Formula  Symmetry  System  Method  Remark  Result  expt.
Gd2CBr  P63/mmc  -  DFT (r2SCAN)  -  shear modulus 46 GPa; Young's modulus 114 GPa  -
cubic Ba$_{2}$YVO$_{6}$  Fm$\bar{3}$m  -  DFT (r2SCAN)  -  volume 14.1 Å³/atom  -
tetragonal SiO$_{2}$  I4$_{1}$/amd  -  r2SCAN+D4  doubtful: it includes the strain energy of another functional's geometry  formation energy -2.90 eV/atom  SiO2 (low-temperature quartz, P3121): formation enthalpy = -911.5 kJ/mol (298 K)
cubic LaScF$_{6}$  Fm$\bar{3}$m  -  r2SCAN+U  -  magnetic moment 0.00 μB/atom  -
orthorhombic Li$_{2}$SnS$_{3}$  Cmc2$_{1}$  -  DFT (PBE)  -  density 2.77 g/cm³; cohesive energy 3.51 eV/atom  Li2SnS3 (monoclinic, C2/c): density = 3.507 g/cm³ (X-ray density)
tetragonal PbCdF$_{4}$  P4/mmm  temperature: 300  PET-OMAD, anharmonic (SCPH) (on a structure that the potential relaxed and DFT didn't)  -  lowest static frequency in the superlattice at 300 K by SCPH in a learned potential -79 cm⁻¹; static frequency of the softest mode that doubles the cell at 300 K by SCPH in a learned potential -79 cm⁻¹; static frequency of the lowest optical mode at Γ, if it's polar, at 300 K by SCPH in a learned potential 76 cm⁻¹; anharmonicity σ at 300 K by SCPH in a learned potential 0.45  -
LuI2Br  P-1  -  hybrid DFT (HSE06)  -  calculated least direct gap 4.36 eV  -
CaSnP2Se6  P-1  -  DFT (r2SCAN)  -  volume 25.7 Å³/atom  -
monoclinic GaAl$_{2}$P$_{2}$As  Cm  -  PET-OMat-S (machine-learned potential)  -  shear modulus (Hill average) 44.94 GPa; Young's modulus (Hill average) 112.2 GPa; Poisson's ratio (Hill average) 0.248; Vickers hardness (empirical estimate) 6.786 GPa; longitudinal speed of sound in a polycrystal 6.359 km/s; transverse speed of sound in a polycrystal 3.680 km/s  -
monoclinic IrTe$_{2}$Cl  P2$_{1}$/c  -  hybrid DFT (HSE06)  -  calculated least direct gap 1.84 eV  -
KOs2O6  Fd-3m  -  DFT (PBEsol)  -  density 6.66 g/cm³; states at Fermi level 0.29 per eV per atom  -
orthorhombic Pt$_{5}$Al$_{3}$  Pbam  -  DFT (r2SCAN)  -  formation energy -0.96 eV/atom  formation enthalpy = -704 kJ/mol (quoted from the de Boer and Pretorius compilations)
V2Fe5  P6/mmm  -  DFT (PBE)  -  largest atomic moment 1.52 μB; magnetisation 0.02 T; size of the spin polarisation at Fermi level 27 %  -
orthorhombic RbCaI$_{3}$  Pnma  -  DFT (r2SCAN)  -  volume 42.6 Å³/atom  -
orthorhombic P$_{2}$S  Imm2  -  hybrid DFT (HSE06)  -  calculated band gap 2.19 eV  -
rhombohedral CaSn(BO$_{3}$)$_{2}$  R$\bar{3}$  -  DFT (r2SCAN)  -  density-of-states mass of the electrons 0.73 mₑ; electron mass in the lightest direction 0.59 mₑ; electron mass in the heaviest direction 1.28 mₑ; electrons' distance to the next band at their edge 2.81 eV; density-of-states mass of the holes 9.80 mₑ; hole mass in the lightest direction 2.48 mₑ  -
hexagonal Rb$_{6}$Po$_{2}$S  P$\bar{6}$2m  -  the RPA on the volume (on PBEsol's orbitals)  -  volume by the RPA 42.74 Å³ per atom  -
trigonal NbTiCN  P3m1  -  SevenNet-0 (machine-learned potential)  -  elastic constant C44 73.52 GPa; Poisson's ratio (Hill average) 0.304; longitudinal speed of sound in a polycrystal 8.021 km/s; transverse speed of sound in a polycrystal 4.253 km/s; elastic Debye temperature 640.1 K  NbTiCN (alloy, Fm-3m): Poisson's ratio = 0.22 (sound velocity)
tetragonal NaMn$_{2}$P$_{2}$  I4/mmm  -  DFT (r2SCAN)  -  bulk modulus 35 GPa  -
cubic TbAl$_{2}$  Fd$\bar{3}$m  hydrogen interstitial  DFT (r2SCAN)  4f moments left out  binding energy of one added H atom -0.10 eV; volume that one added H atom takes up 2.6 Å³; change of the cell's net moment with one H atom added 0.00 μB  -
monoclinic CdP$_{2}$O$_{6}$  C2/c  -  r2SCAN+rVV10  -  magnetic moment 0.00 μB/atom  -
orthorhombic PbLaCuS$_{3}$  Cmcm  -  r2SCAN+rVV10  -  calculated band gap 1.75 eV  PbLaCuS3 (orthorhombic): band gap = 1.5 eV (single crystal, approximate value)
monoclinic TcSO$_{6}$F  P2$_{1}$/c  -  hybrid DFT (HSE06)  -  calculated least direct gap 4.42 eV  -
orthorhombic MoAlSi  Fdd2  -  DFT (r2SCAN)  -  formation energy -0.39 eV/atom  -
tetragonal LiCrSe  P4/nmm  -  DFT (r2SCAN)  -  density 4.19 g/cm³; energy above competing phases 241 meV/atom; cohesive energy 3.26 eV/atom  -
trigonal AgMnSbBr$_{6}$  P312  -  r2SCAN+U+rVV10  -  volume 28.8 Å³/atom  -
hexagonal KMo$_{2}$AsTe  P$\bar{6}$m2  -  r2SCAN+rVV10  -  volume 29.0 Å³/atom  -
triclinic MgHF$_{3}$·H$_{2}$O  P1  -  DFT (r2SCAN)  -  density 2.50 g/cm³; cohesive energy 3.97 eV/atom  -
rhombohedral Cd$_{5}$SSe$_{4}$  R3m  +2% biaxial strain parallel to (001)  DFT (PBEsol)  -  lattice constant a 4.354 Å; lattice constant c 51.39 Å; density 5.373 g/cm³; mean distance to the nearest neighbour 2.617 Å; shortest distance from S to its first shell of neighbours 2.535 Å; longest distance from S to its first shell of neighbours 2.602 Å  -
tetragonal Na$_{2}$PdH$_{2}$  I4/mmm  -  DFT (r2SCAN)  -  density 3.64 g/cm³; energy above competing phases -37 meV/atom; cohesive energy 2.51 eV/atom; states at Fermi level 0.07 per eV per atom  -
tetragonal LiBaCuS$_{2}$  P4/nmm  -  r2SCAN+rVV10  -  magnetic moment 0.00 μB/atom  -
TiTaO4  I41md  -  HSEsol  -  largest spin moment on one atom 0.664 μB  -